Computed values

KCu2(SeO4)2(OH)2 (C2/m) | HSE06 | calculated band gap 1.53 eV
Sn<sub>2</sub>HgMgAs<sub>3</sub>P (P1, triclinic) | PBEsol | lowest optical phonon at the zone centre (negative if imaginary) 36.71 cm⁻¹
Ba2SrRuO6 (Fm-3m) | r2SCAN | mean Bader basin volume (Ba) 24.2 Å³ | mean Bader basin volume (Sr) 14.6 Å³ | mean Bader basin volume (Ru) 9.0 Å³ | mean Bader basin volume (O) 14.0 Å³
PtCu4 (I4/mmm), (110) surface, 7.7 Å film | optB88-vdW | density of states within about 0.2 eV of the Fermi level 0.387 states/eV per atom
ScZrFeSi2 (C2/m) | r2SCAN | elastic constant (C46) 0.7 GPa
RbCsSiSeS<sub>2</sub> (C2/m, monoclinic) | r2SCAN+rVV10 | calculated least direct gap 3.04 eV
AuCu3-type Pd<sub>3</sub>La | vdW-DF-cx | lattice constant a 4.161 Å [expt.: a = 4.225 Å (diffraction)]
Nb<sub>2</sub>Te<sub>3</sub> (C2/m, monoclinic) | r2SCAN+rVV10 | rms displacement along one axis at 0 K (Nb) 0.038 Å | rms displacement along one axis at 0 K (Te) 0.036 Å
amorphous Hf<sub>19.4</sub>Nb<sub>6.7</sub>Y<sub>4</sub>La<sub>3.3</sub>O<sub>66.6</sub> | r2SCAN+rVV10 (remark: a learned potential made the glass) | electronic dielectric constant 4.42 | static dielectric constant 21.9
YSi<sub>3</sub>N<sub>5</sub> (P2<sub>1</sub>2<sub>1</sub>2<sub>1</sub>, orthorhombic), N<sub>i</sub> defect, in the growth that favours it most | r2SCAN with HSE06 band edges | formation energy with Fermi level at valence band top (charge +1) 2.33 eV | formation energy with Fermi level at valence band top (charge 0) 4.56 eV | formation energy with Fermi level at valence band top (charge -1) 6.97 eV | formation energy with Fermi level at valence band top (charge -3) 12.94 eV
Sc<sub>2</sub>YS<sub>3</sub> (Immm, orthorhombic) | r2SCAN | states at the Fermi level per eV per atom of its element (Y 4d) 0.67 | states at the Fermi level per eV per atom of its element (Sc 3d) 0.92 | states at the Fermi level per eV per atom of its element (S 3p) 0.068
MnPd2Cu (Fm-3m) | r2SCAN | unscreened plasma energy of free electrons 5.53 eV | plasmonic quality −ε1/ε2 at 633 nm 0.46 | sunlight absorbed by an opaque piece 38 % | daylight through a 10 nm film 29 % | mean interband ε2 from 800 to 2500 nm 33